{"formula": "CsInRuH₆", "sg": "P312, #149", "xc": "optB88-vdW", "V/N [Å³ per atom]": 14.6}
{"formula": "MgScZnGa", "sg": "Pmmm, #47", "xc": "SCAN+rVV10", "V/N [Å³ per atom]": 17.7}
{"formula": "C₁₀H₈Br₂CdCl₂N₂", "sg": "P2₁/c, #14", "xc": "r2SCAN+rVV10", "V/N [Å³ per atom]": 13.2}
{"formula": "Ge₄As₃", "sg": "R3̄m, #166", "xc": "optB86b-vdW", "V/N [Å³ per atom]": 20.3}
{"formula": "ordered In₀.₂Ga₀.₈P₀.₂As₀.₈", "sg": "R3m, #160", "xc": "PBEsol", "V/N [Å³ per atom]": 23.2}
{"formula": "Tl₂TeCl₆", "sg": "Fm3̄m, #225", "xc": "r2SCAN+rVV10", "V/N [Å³ per atom]": 27.8, "expt.": "volume 28.68 Å³/atom (diffraction)"}
{"formula": "Hf4Au2Zn", "sg": "I4/mmm", "xc": "r2SCAN", "V/N [Å³ per atom]": 19.4}
{"formula": "Ba₃Bi₂RuO₉", "sg": "P3̄c1, #165", "xc": "r2SCAN", "V/N [Å³ per atom]": 15.7}
{"formula": "PtNi₄Al₅", "sg": "P4/m, #83", "xc": "r2SCAN", "V/N [Å³ per atom]": 12.3}
{"formula": "NbWRu₆Si₄", "sg": "I4/mmm, #139", "case": "+1% strain applied along the [001] axis", "xc": "PBEsol", "V/N [Å³ per atom]": 13.2}
{"formula": "W3Mo3Pt2", "sg": "P-4m2", "xc": "HSE06", "V/N [Å³ per atom]": 15.3}
{"formula": "Hf₆FeSb₂", "sg": "P6̄2m, #189", "xc": "r2SCAN", "V/N [Å³ per atom]": 20.6}